Calculated properties

r²SCAN+rVV10 run on TlYMgCl₆ (space group #163) finished: mean Bader effective charge Q_B of Tl = 0.80 e, mean Bader effective charge Q_B of Y = 2.18 e, mean Bader effective charge Q_B of Mg = 1.74 e, mean Bader effective charge Q_B of Cl = -0.79 e
HSEsol run on Fe₂Ga₃(0001) surface (space group #164), thickness t = 9.8 Å finished: net spin moment = 1.20 μ_B/atom
HSE06+D3 run on Cs₆Sb₂Se₇ (space group #4) finished: ΔE_f = -1.06 eV atom⁻¹
r²SCAN with HSE06 band edges run on NdOCl (space group P4/nmm), N on O's site, in the growth that favours it most finished: formation energy at the VBM for charge state +3 = -2.84 eV, formation energy at the VBM for charge state +2 = -2.12 eV, formation energy at the VBM for charge state 0 = 1.79 eV, formation energy at the VBM for charge state -1 = 4.12 eV
r2SCAN run on Y₂Au₃Sn (space group #25) finished: CIE 1976 lightness = 76, color coordinate a* = 3, CIE 1976 b* coordinate = 7, CIELAB chroma C* = 8
r2SCAN run on FeAgSn₄ (space group #140) (remark: metallic, and in good metals electrons carry most of the heat) finished: Pugh's ratio B/G = 2.52, longitudinal speed of sound = 3.44 km/s, S-wave velocity V_S = 1.75 km/s, average sound velocity = 1.97 km/s, θ_D = 210 K, glass limit of κ_lat = 0.50 W/(m·K)
r2SCAN run on ZnMoO₄ (space group #2) finished: single-axis rms displacement u_rms (Zn, 0 K) = 0.044 angstrom, single-axis rms displacement u_rms (Mo, 0 K) = 0.036 angstrom, single-axis rms displacement u_rms (O, 0 K) = 0.066 angstrom
r²SCAN+U run on Mn(CO₃)₂ (space group #14), temperature: 600 K finished: lattice thermal conductivity (k_L) = 4.0 W/(m·K), isotopically pure κ_ph = 4.0 W/(m·K), phonon thermal conductivity κ_ph in grains of size 100 nm = 3.4 W/(m·K), lattice component of thermal diffusivity = 1.2 mm²/s, heat capacity at constant volume (C_v) = 3.32 MJ/(m³ K), heat-capacity-weighted anharmonic phonon linewidth as a percentage of frequency = 3.2
r2SCAN run on SrYbAl₃O₇ (space group #35) finished: energy above the convex hull = 39 meV/atom, cohesive energy = 6.20 eV atom⁻¹, density = 4.90 g/cm3, E_form (SOC) = -3.338 eV atom⁻¹
r2SCAN run on PdRhSe₃ (space group #148) finished: reflectance (λ = 450 nm) = 53 %, reflectance (λ = 550 nm) = 51 %, reflectance (λ = 633 nm) = 54 %, reflectance (λ = 650 nm) = 54 %
QSGW with the vertex run on Hg₃AsS₄Cl (space group #186), at the r2SCAN geometry finished: calculated E_gap = 2.82 eV [measured: optical gap = 2.41 eV (taken as an indirect gap, at room temperature, from a Tauc plot of absorption, on a single crystal)]
HSE06 run on a-ZnSnO (atomic ratio Zn:Sn:O = 20:20:60), interstitial H (Hᵢ), site-averaged, E_F at the VBM, chemical potential referenced to molecular H₂ (remark: this method failed its lab check; a learned potential made the glass) finished: formation energy of the defect with charge +1 = -3.32 eV